{"compound": "Bi2NiFeO6", "space_group": "P4mm", "method": "r2SCAN+U", "largest atomic magnetic moment [μ_B]": 3.36, "net magnetization [T]": 0.00, "Fermi-level spin polarization magnitude [%]": 0.0, "energy advantage of parallel spin alignment over the best alternative arrangement [meV per magnetic atom]": -36}
{"compound": "CaCoF6", "space_group": "R-3", "method": "r2SCAN+U", "remark": "the magnetic order is undecided", "largest atomic magnetic moment [μ_B]": 0.89, "net magnetization [T]": 0.11, "energy advantage of parallel spin alignment over the best alternative arrangement [meV per magnetic atom]": 0.0}
{"compound": "CuNiO2", "space_group": "C2", "method": "r2SCAN+U", "largest atomic magnetic moment [μ_B]": 1.64, "net magnetization [T]": 0.00}
{"compound": "CoIrGe2", "space_group": "P21/m", "method": "r2SCAN meta-GGA", "largest atomic magnetic moment [μ_B]": 1.14, "net magnetization [T]": 0.00, "Fermi-level spin polarization magnitude [%]": 0.0, "energy advantage of parallel spin alignment over the best alternative arrangement [meV per magnetic atom]": -80}
{"compound": "Li2MnBr4", "space_group": "Cmmm", "method": "r2SCAN+U+rVV10", "largest atomic magnetic moment [μ_B]": 4.56, "net magnetization [T]": 0.00, "energy advantage of parallel spin alignment over the best alternative arrangement [meV per magnetic atom]": -1}
{"compound": "Cu2CoF9", "space_group": "P-3m1", "method": "r2SCAN+U", "largest atomic magnetic moment [μ_B]": 3.02, "net magnetization [T]": 0.00}
{"compound": "CsCuCl3", "space_group": "P-3", "method": "r2SCAN+rVV10", "largest atomic magnetic moment [μ_B]": 0.57, "net magnetization [T]": 0.00, "energy advantage of parallel spin alignment over the best alternative arrangement [meV per magnetic atom]": -5, "experiment": "CsCuCl3 (hexagonal, P6122): ordered moment = 0.58 μB (for Cu, 4.2 K)"}
{"compound": "Cs2MnI4", "space_group": "Pnma", "method": "r2SCAN+U+rVV10", "largest atomic magnetic moment [μ_B]": 4.48, "net magnetization [T]": 0.00, "energy advantage of parallel spin alignment over the best alternative arrangement [meV per magnetic atom]": -1}
{"compound": "MgAlCrO4", "space_group": "P4122", "method": "r2SCAN+U", "largest atomic magnetic moment [μ_B]": 2.45, "net magnetization [T]": 0.00, "energy advantage of parallel spin alignment over the best alternative arrangement [meV per magnetic atom]": -16}
{"compound": "YFeCo", "space_group": "Imma", "method": "r2SCAN meta-GGA", "largest atomic magnetic moment [μ_B]": 2.71, "net magnetization [T]": 0.75, "Fermi-level spin polarization magnitude [%]": 40, "energy advantage of parallel spin alignment over the best alternative arrangement [meV per magnetic atom]": 113}
{"compound": "NiNb4C2S4", "space_group": "P2/m", "method": "r2SCAN meta-GGA", "largest atomic magnetic moment [μ_B]": 1.13, "net magnetization [T]": 0.00, "Fermi-level spin polarization magnitude [%]": 0.0, "energy advantage of parallel spin alignment over the best alternative arrangement [meV per magnetic atom]": -4}
{"compound": "CaCr2O4", "space_group": "Fd-3m", "method": "r2SCAN+rVV10", "largest atomic magnetic moment [μ_B]": 2.45, "net magnetization [T]": 0.00, "energy advantage of parallel spin alignment over the best alternative arrangement [meV per magnetic atom]": -2, "experiment": "CaCr2O4 (Pnma): ordered moment = 2.88 μB (for Cr, 1.5 K, neutron powder diffraction)"}
{"compound": "TlMnTe2", "space_group": "P63/mmc", "method": "r2SCAN meta-GGA", "largest atomic magnetic moment [μ_B]": 4.17, "net magnetization [T]": 0.41, "Fermi-level spin polarization magnitude [%]": 88, "energy advantage of parallel spin alignment over the best alternative arrangement [meV per magnetic atom]": 77.6}
{"compound": "LaFe3Al", "space_group": "P4/nmm", "method": "DFT (PBE)", "largest atomic magnetic moment [μ_B]": 2.22, "net magnetization [T]": 0.00, "Fermi-level spin polarization magnitude [%]": 0.0, "energy advantage of parallel spin alignment over the best alternative arrangement [meV per magnetic atom]": -7}
{"compound": "Mg2Ni2MnF10", "space_group": "P42/mnm", "method": "r2SCAN+U", "remark": "the magnetic order is undecided", "largest atomic magnetic moment [μ_B]": 4.24, "net magnetization [T]": 0.00, "energy advantage of parallel spin alignment over the best alternative arrangement [meV per magnetic atom]": -5}
{"compound": "CsAg2F5", "space_group": "C2/c", "method": "r2SCAN+rVV10", "largest atomic magnetic moment [μ_B]": 0.43, "net magnetization [T]": 0.00, "energy advantage of parallel spin alignment over the best alternative arrangement [meV per magnetic atom]": -51}
{"compound": "CrTi3O8", "space_group": "P-4m2", "method": "r2SCAN+U", "remark": "the magnetic order is undecided", "largest atomic magnetic moment [μ_B]": 1.83, "net magnetization [T]": 0.17, "Fermi-level spin polarization magnitude [%]": 100, "energy advantage of parallel spin alignment over the best alternative arrangement [meV per magnetic atom]": 0.0}
{"compound": "MnNbF6", "space_group": "P-1", "method": "r2SCAN meta-GGA", "largest atomic magnetic moment [μ_B]": 4.21, "net magnetization [T]": 0.00, "energy advantage of parallel spin alignment over the best alternative arrangement [meV per magnetic atom]": -14}
{"compound": "Co5Mn3Te8", "space_group": "P-4m2", "method": "r2SCAN meta-GGA", "largest atomic magnetic moment [μ_B]": 4.32, "net magnetization [T]": 0.00, "energy advantage of parallel spin alignment over the best alternative arrangement [meV per magnetic atom]": -160}
{"compound": "elpasolite-type K2LiFeF6", "method": "r2SCAN+U", "largest atomic magnetic moment [μ_B]": 4.08, "net magnetization [T]": 0.00, "energy advantage of parallel spin alignment over the best alternative arrangement [meV per magnetic atom]": -1}
{"compound": "Mg2Ti3B2O4", "space_group": "R-3m", "method": "r2SCAN meta-GGA", "largest atomic magnetic moment [μ_B]": 0.94, "net magnetization [T]": 0.00, "Fermi-level spin polarization magnitude [%]": 0.0, "energy advantage of parallel spin alignment over the best alternative arrangement [meV per magnetic atom]": -80}
{"compound": "MnV(PO4)2F2", "space_group": "P-1", "method": "r2SCAN+U", "largest atomic magnetic moment [μ_B]": 3.34, "net magnetization [T]": 0.00, "energy advantage of parallel spin alignment over the best alternative arrangement [meV per magnetic atom]": -2}
{"compound": "Eu3Ta2O3N4", "space_group": "I4/mmm", "method": "DFT (PBE)", "largest atomic magnetic moment [μ_B]": 6.50, "net magnetization [T]": 1.32, "Fermi-level spin polarization magnitude [%]": 100, "energy advantage of parallel spin alignment over the best alternative arrangement [meV per magnetic atom]": 8}
{"compound": "Fe2Zr3Ta2O13", "space_group": "Cm", "method": "DFT (PBE)", "largest atomic magnetic moment [μ_B]": 3.34, "net magnetization [T]": 0.00, "energy advantage of parallel spin alignment over the best alternative arrangement [meV per magnetic atom]": -6}